| compound | space group | case | method | remark | result | measured |
|---|---|---|---|---|---|---|
| Cd1 Cu1 F7 Ra1 | P21/c | - | r²SCAN+U | - | formation energy per atom -2.67 eV/atom | - |
| Bi2 Ga1 Hf3 Zr3 | P-62m | - | r²SCAN | - | Bi-site Vzz 8.02 ×10²¹ V/m²; EFG asymmetry parameter η at the Bi site 0.00; modulus of the bismuth nuclear quadrupole coupling e²Qq/h 81.8 MHz; highest Bi NQR frequency 13.6 MHz | - |
| Cd2 Hg1 Te3 | Cc | - | r²SCAN+rVV10 | - | vibrational Helmholtz free energy at 50 K 15 meV per atom; vibrational Helmholtz free energy at 100 K 5 meV per atom; vibrational Helmholtz free energy at 200 K -29 meV per atom; vibrational Helmholtz free energy at 298 K -76 meV per atom; vibrational Helmholtz free energy at 600 K -262 meV per atom; vibrational Helmholtz free energy at 1000 K -569 meV per atom | - |
| Ni2SiO4 (nickel orthosilicate) | Fd-3m | +1.5% biaxial strain in the (111) plane | r²SCAN | - | lowest q = 0 optical phonon frequency ν_opt (minus sign if imaginary) 162.5 cm^-1 | - |
| Sc4Rh3 | R-3m | - | r²SCAN | - | small-sphere absorption in water over the 400–700 nm range 20 μm²/μm³; small-sphere absorption in water over the 700–1350 nm range 5.1 μm²/μm³ | - |
| C8H8Cl2O6 | P21/c | - | r²SCAN+rVV10 | - | occupation n_2p per C atom 2.5; normalized first moment of the occupied C 2p projected density of states about the VBM -5.18 eV; occupation n_1s per H atom 0.5; normalized first moment of the occupied H 1s projected density of states about the VBM -6.80 eV; occupation n_2p per O atom 4.8; normalized first moment of the occupied O 2p projected density of states about the VBM -3.82 eV | - |
| Ga1 Mg5 | Cmmm | - | r²SCAN | - | PDOS(EF) of gallium 4s orbitals per eV per atom of Ga 0.057; PDOS(EF) of gallium 4p orbitals per eV per atom of Ga 0.58 | - |
| Hf2 Pt4 Sb4 Zr1 | I-42m | - | r²SCAN | - | occupation n_5d per Hf atom 3.0; normalized first moment of the occupied Hf 5d projected density of states about the VBM -2.82 eV; occupation n_4d per Zr atom 3.0; normalized first moment of the occupied Zr 4d projected density of states about the VBM -2.47 eV; occupation n_5d per Pt atom 8.9; normalized first moment of the occupied Pt 5d projected density of states about the VBM -3.91 eV | - |
| Br6 K1 Mn2 Tl1 | C2/c | - | r²SCAN+U+rVV10 | - | normalized first moment of the occupied Mn 3d projected density of states about the VBM -3.42 eV; occupation n_4p per Br atom 5.6; normalized first moment of the occupied Br 4p projected density of states about the VBM -1.95 eV | - |
| Te6 Tl3 Tm1 Y2 | C2/m | - | r²SCAN+rVV10 shifted to the HSE06 gap | - | index of refraction along b at a wavelength of 589 nm 3.43; refractive index na at 589 nm 3.43; refractive index along c* at a wavelength of 589 nm 3.52 | - |
| Br2 Cl2 Np1 | Cmmm | - | r²SCAN+rVV10 | - | conduction-band density-of-states effective mass 11 m_0; Nc at 300 K 9.7e+20 cm^-3; E(next same-spin CB) − E(lowest CB) 0.09 eV; hole effective mass 4.4 m_0; density of states effective mass of holes 5.4 m_0; valence-band effective DOS at 300 K 3.1e+20 cm^-3 | - |
| SnNb2O6 (tin niobate) | C2/c | nitrogen incorporated on the oxygen sublattice, site 8f at 0.22 0.06 0.35, in the growth that favours it most | r²SCAN with HSE06 band edges | further charges may be stable | energy of defect formation with the Fermi level at the gap centre 1.70 eV | - |
| wurtzite GaAs | P63mc | - | bond-order (force field) | - | lowest q = 0 optical phonon frequency ν_opt (minus sign if imaginary) 93.54 cm^-1 | - |
| β-NaFeO2-type magnesium silicon nitride | - | - | HSE | - | calculated band gap 5.53 eV | band gap 5.6 eV (wurtzite-type superstructure, orthorhombic, powder, X-ray absorption and emission spectroscopy) |
| LaI3 (lanthanum iodide) | Cmcm | electrons as charge carriers | r²SCAN with spin–orbit coupling | - | Seebeck coefficient S at T = 300 K and doping concentration 1e+18 cm⁻³ -539 μV/K; Seebeck coefficient S at T = 300 K and doping concentration 1e+19 cm⁻³ -342 μV/K; Seebeck coefficient S at T = 300 K and doping concentration 1e+20 cm⁻³ -157 μV/K; Seebeck coefficient S at T = 300 K and doping concentration 1e+21 cm⁻³ -27 μV/K | - |
| NaMnBr3 | R-3 | - | r²SCAN+U+rVV10 | - | EFG asymmetry parameter η at the Br site 0.34; modulus of the bromine nuclear quadrupole coupling e²Qq/h 98.3 MHz; highest Br NQR frequency 50.1 MHz | - |
| crystalline AlNb on amorphous HfO2 | - | - | r²SCAN with HSE06 band edges | a learned potential made the glass; doubtful | EF − Ev at the interface 4.058 eV | - |
| Fe1 N3 Sr3 | P63/m | - | r²SCAN | - | strontium phonon band centre 126 cm^-1; iron phonon band centre 302 cm^-1; nitrogen phonon band centre 405 cm^-1 | - |
| EuIrGa2 | Cmcm | - | r²SCAN | - | mean net atomic charge of Eu from Bader analysis 1.34 e; mean net atomic charge of Ir from Bader analysis -1.56 e; mean net atomic charge of Ga from Bader analysis 0.11 e | - |
| Pd5Zn2 | C2/c | - | r²SCAN | - | unscreened Drude plasma energy 3.93 eV; minimum unscreened plasma energy over polarizations 3.53 eV; −ε1/ε2 at 633 nm 0.41; total solar absorptance of an opaque surface 35 %; visible light transmittance of a 10 nm film 24 %; energy width ΔE of the hyperbolic window 0.00 eV | - |
| Ac1 F7 Rb3 | Cm | - | r²SCAN | - | formation energy per atom -3.17 eV/atom | - |
| zircon-type holmium orthovanadate | - | valence-band holes | r²SCAN with spin–orbit coupling | - | highest power factor normalised by the relaxation time at 300 K 15 ×10¹⁰ W/(m K² s); highest power factor normalised by the relaxation time at 600 K 39 ×10¹⁰ W/(m K² s); highest power factor normalised by the relaxation time at 900 K 53 ×10¹⁰ W/(m K² s) | - |
| I6 Sn1 Te1 | C2/m | - | r²SCAN+rVV10 | - | DOS at the Fermi level (SOC included) 0.04 per eV per atom | - |
| Se6 Sr5 Y1 | C2/m | - | r²SCAN+rVV10 | - | elastic constant C46 15.3 GPa | - |
| B2 Ba1 S4 | Cc | - | r²SCAN | - | r.m.s. amplitude of vibration of sulfur parallel to the a axis at 298 K 0.127 Å; b-axis RMS displacement of S at 298 K 0.127 Å; root-mean-square displacement of sulfur along the c axis at 298 K 0.105 Å | - |
| Mg2 O12 Zr5 | P-1 | - | r²SCAN | - | occupation n_4d per Zr atom 1.7; normalized first moment of the occupied Zr 4d projected density of states about the VBM -3.04 eV; occupation n_2p per O atom 5.0; normalized first moment of the occupied O 2p projected density of states about the VBM -2.01 eV | - |
| Ba2Ca2Sb2F | I4/mmm | - | r²SCAN+rVV10 | - | Ba local moment 0.12 μ_B | - |
| Co2 Ir1 Nb1 | P4/mmm | - | r²SCAN | - | reflectance (λ = 450 nm) 66 %; reflectance (λ = 550 nm) 66 %; reflectance (λ = 633 nm) 65 %; reflectance (λ = 650 nm) 65 % | - |
| Nb3N2 | P6322 | - | r²SCAN+rVV10 | - | net magnetic moment μ 0.00 μ_B/atom | - |
| Ag2 Cl6 Mn1 Na2 | C2/m | - | r²SCAN+U+rVV10 | - | me* 0.40 m_0 | - |
| Dy3(SeO3)4F | P63mc | - | r²SCAN | - | dimensionless Fröhlich hole–phonon coupling constant 4.90; h⁺ polaron binding energy 275 meV; polaron-renormalised hole mass 9.1 m_0; effective LO phonon energy ħω_LO 52 meV | - |
| Ir2 Si1 | Pnma | (111) slab | GGA-PBEsol | - | vacuum work function 5.12 eV | - |